Simulation summary

Task: estimate the r²SCAN+U+rVV10 result for Ni2Mn3O8 in P63mc.
Answer: maximum atomic magnetic moment μ_max 2.57 Bohr magnetons, magnetisation μ_0M 0.00 T and E(lowest non-FM order) − E(FM) -32 meV per magnetic atom

Q: What does DFT (r2SCAN) give for cubic CoTe in F-43m, No. 216?
A: The maximum atomic magnetic moment μ_max is 2.20 Bohr magnetons, the magnetisation μ_0M is 0.00 T and the E(lowest non-FM order) − E(FM) is -193.2 meV per magnetic atom.

Q: What does r²SCAN+rVV10 give for orthorhombic BeAu5VSb3 in Pmm2, No. 25?
A: The maximum atomic magnetic moment μ_max is 2.09 Bohr magnetons, the magnetisation μ_0M is 0.00 T, the magnitude of the spin polarisation P at the Fermi energy is 0.00 % and the E(lowest non-FM order) − E(FM) is -173 meV per magnetic atom.

Task: estimate the DFT (r2SCAN) result for B20 FeGe in P213.
Answer: maximum atomic magnetic moment μ_max 2.26 Bohr magnetons, magnetisation μ_0M 0.00 T, magnitude of the spin polarisation P at the Fermi energy 0.00 % and E(lowest non-FM order) − E(FM) -16 meV per magnetic atom
When it is measured, the ordered moment is 1 μB (for Fe) and the saturation moment per atom is 0.5 μB (cubic B20).

Task: estimate the DFT (r2SCAN) result for orthorhombic FeHfB2 in Pnma, No. 62.
Answer: maximum atomic magnetic moment μ_max 1.54 Bohr magnetons, magnetisation μ_0M 0.00 T, magnitude of the spin polarisation P at the Fermi energy 0.00 % and E(lowest non-FM order) − E(FM) -80 meV per magnetic atom

Q: What does DFT (r2SCAN) give for tetragonal Pd3Mo2 in I4/mmm, No. 139 (remark: the magnetic order is undecided)?
A: The maximum atomic magnetic moment μ_max is 0.21 Bohr magnetons, the magnetisation μ_0M is 0.00 T, the magnitude of the spin polarisation P at the Fermi energy is 0.00 % and the E(lowest non-FM order) − E(FM) is -2 meV per magnetic atom.

Task: estimate the DFT (r2SCAN) result for orthorhombic Y3GeO7 in C2221, No. 20 (remark: the magnetic order is undecided).
Answer: maximum atomic magnetic moment μ_max 0.42 Bohr magnetons, magnetisation μ_0M 0.08 T and E(lowest non-FM order) − E(FM) 0.0 meV per magnetic atom

Task: estimate the DFT (r2SCAN) result for monoclinic Al4CrV in C2, No. 5.
Answer: maximum atomic magnetic moment μ_max 2.93 Bohr magnetons, magnetisation μ_0M 0.00 T, magnitude of the spin polarisation P at the Fermi energy 0.00 % and E(lowest non-FM order) − E(FM) -145 meV per magnetic atom